[DFT-HSE06] AlPTe₄ (P4̄2c, no. 112): computed Eg^dir = 1.04 eV, computed band gap with SOC = 0.99 eV, computed min. direct gap (incl. SOC) = 0.99 eV
[DFT-HSE06] Hf₂Au₃, thin film exposing the (110) face, roughly 7 Å in thickness, outermost Au sites occupied by Hg: E_vac − EF = 4.25 eV
[r2SCAN+rVV10] C6H10N2O2 (P-1): hole effective mass along a direction 11° from [11̄1̄] = 1.5 mₑ, hole effective mass along a direction 21° from [111] = 4.3 mₑ, hole effective mass along a direction 13° from [011̄] = 35 mₑ
[DFT-r2SCAN] NiMn₃Cr₈S₁₆ (R3m, no. 160): E above hull = 4 meV per atom, E_coh per atom = 4.25 eV/atom, crystal density = 3.77 g/cm^3
[DFT-r2SCAN] CaLaIr₂Ga (Imm2, no. 44), (011)-oriented surface, terminated by half a layer of Ga over Ir and Ca and, on the other side, terminated by half a layer of Ga over Ir and La: mean surface energy γ = 1.16 J/m², average isotropic surface stress (positive = tensile) = 0.5 N/m
[r2SCAN shifted to the HSE06 gap] CuGaZrS₃ (Cmcm, no. 63): refractive index in the long-wavelength limit = 3.21, optical permittivity ε_opt = 10.3, n at 589 nm = 3.65, birefringence Δn at long wavelengths = 0.174, birefringence at 589 nm = 0.501, threshold energy for direct absorption of 1 per micrometer = 1.51 eV
[DFT-r2SCAN] Ga₆Al (P4/nbm, no. 125): interband part of Im ε(ω) at a photon energy of 3 eV = 9.8, interband part of Im ε(ω) at a photon energy of 5 eV = 2.3
[DFT-r2SCAN] Ni₃Pt₅ (P4/mmm, no. 123), (100)-oriented surface, terminated by half a layer of Ni₂Pt₂ over NiPt₃: E_vac − EF = 5.09 eV
[r2SCAN+rVV10] C₄H₄BrCsN₂O₃ (P2₁/c, no. 14): elastic modulus c44 = 6.3 GPa, elastic modulus c55 = 8.1 GPa, elastic modulus c66 = 12.9 GPa, elastic modulus c15 = -6.3 GPa, elastic modulus c25 = -2.7 GPa, elastic modulus c35 = -1.0 GPa
[DFT-PBEsol] Pt₂In₃ (P3̄m1, no. 164): volume = 19.7 Å³ per atom
[DFT-r2SCAN] SrLaCuS3 (Pnma), at 600 K: 50% thermal conductivity accumulation frequency = 46 cm^-1, 90% thermal conductivity accumulation frequency = 95 cm^-1
[DFT-r2SCAN] SrCu₃Au₂ (P6/mmm, no. 191): absorption cross section per unit volume of a small sphere in water from 400 to 700 nm = 28 μm²/μm³, absorption cross section per unit volume of a small sphere in water from 700 to 1350 nm = 4.5 μm²/μm³
[r2SCAN and r2SCAN+rVV10] BaSrMgSbP (Cmc2₁, no. 36) (remark: signs depend on the cell's orientation): Pockels coefficient r33 = 4.51 pm/V, Pockels coefficient r42 = -1.02 pm/V, Pockels coefficient r13 = -0.62 pm/V, Pockels coefficient r51 = -0.38 pm/V, Pockels coefficient r23 = 0.35 pm/V
[r2SCAN+rVV10] AgAuSb₄ (P2₁/c, no. 14): electric field gradient Vzz at Ag = 0.55 ×10²¹ V/m²
[HSE06 + SOC] Ru₂ZrSi (Fm3̄m, no. 225), CB electrons: largest ratio of power factor to scattering time at 300 K = 43 ×10¹⁰ W/(m K² s), largest ratio of power factor to scattering time at 600 K = 86 ×10¹⁰ W/(m K² s), largest ratio of power factor to scattering time at 900 K = 110 ×10¹⁰ W/(m K² s)
[DFT-r2SCAN] filled skutterudite EuRu₄P₁₂: free-carrier plasma energy without interband screening = 1.40 eV, ħω of the lowest plasmon = 20.03 eV, solar absorptance αs (opaque) = 60 %, light transmittance τv of a 10 nm layer = 36 %, absorptive part ε2 of the interband dielectric function averaged from 800 to 2500 nm = 13
[DFT-r2SCAN] GaAl(BO₃)₂ (R3̄, no. 148), at 300 kelvin: phononic part of the thermal conductivity = 21 W m-1 K-1, phonon thermal conductivity of the isotopically pure crystal = 21 W m-1 K-1, κL at 100 nm grain size = 13 W m-1 K-1, thermal diffusivity α (lattice only) = 7.2 mm²/s, heat capacity at constant volume (Cv) = 2.92 MJ/(m³ K), Cv-weighted anharmonic phonon linewidth as % of frequency = 0.81
[DFT-r2SCAN] MgCuGa (Imma, no. 74): elastic modulus c11 = 177 GPa, elastic modulus c12 = 40.2 GPa, elastic modulus c13 = 61.8 GPa, elastic modulus c22 = 146 GPa, elastic modulus c23 = 60.6 GPa, elastic modulus c33 = 154 GPa
[DFT-r2SCAN] MgAg₃In₃ (R3̄, no. 148): B0 = 62 GPa
[DFT-r2SCAN] CrFe₂B₄ (Immm, no. 71): Bader partial charge averaged over Cr sites = 1.12 e, Bader partial charge averaged over Fe sites = 0.49 e, Bader partial charge averaged over B sites = -0.52 e
[DFT-r2SCAN] Y12Co5Sb (Immm): net magnetic moment μ = 0.00 μ_B/atom
[DFT-r2SCAN] NbSn2 (Fddd): phonon energy ħω below which 50% of the resistivity ρ(77 K) arises = 4.3 meV
[r2SCAN+U] CdNiO₂ (R3̄m, no. 166): rigidity modulus = 71 GPa, Young's modulus = 188 GPa
[r2SCAN+rVV10] Ag₂CdSiTe₄ (I4̄2m, no. 121), neutral Cd monovacancy, Cd-rich chemical potentials: unrelaxed defect formation energy = 2.16 eV
[r2SCAN+rVV10] Ar(110) [Fm3̄m] grown on Bi₂O₂Se(103) [I4/mmm]: interface separation energy = 0.142 J/m², minimum interfacial distance = 3.37 Å, interface dipole = -0.235 eV
[PBEsol+D3(BJ)] Li₅PTe (P4/mmm, no. 123) (remark: doubtful: it includes the strain energy of another functional's geometry): enthalpy of formation = -0.80 eV/atom
[DFT-r2SCAN] V₆RuTl (Pm3̄, no. 200), (100)-oriented surface: E_surf = 2.23 J/m²
[DFT-r2SCAN] PbZnP₂O₇ (P2₁/c, no. 14): position of the strongest infrared absorption band = 1077 cm^-1, intensity of the strongest infrared line = 1419 km/mol, sum of infrared (IR) band intensities = 8361 km/mol, highest infrared-active longitudinal optical mode frequency = 1184 cm^-1
[r2SCAN+rVV10 with HSE06 band edges] ZnFe₂O₄(100) [Fd3̄m]/GeTe(100) [Fm3̄m]: valence-band edge of the film above that of the substrate = -2.07 eV, conduction-band edge of the film above that of the substrate = 0.53 eV
[r2SCAN+U] BaNiCo2F8 (P-1): E above hull = 107 meV per atom, crystal density = 4.56 g/cm^3
[r2SCAN+rVV10] PtCoO₂(0001) [R3̄m] grown on Mg₂V₂O₇(010) [P1̄] (remark: this method failed a lab check: work of separation): interface separation energy = 2.25 J/m²
[DFT-HSE06] chalcopyrite CuGaTe₂: computed direct band gap = 1.324 eV, hole effective mass (harmonic mean over directions) = 0.222 mₑ [observed: band gap = 1.24 eV (300 K, p-type); CuGaTe2 (I-42d): hole mass = 0.65 m_e (powder, doped, 300 K, density-of-states mass from measured Seebeck and Hall data)]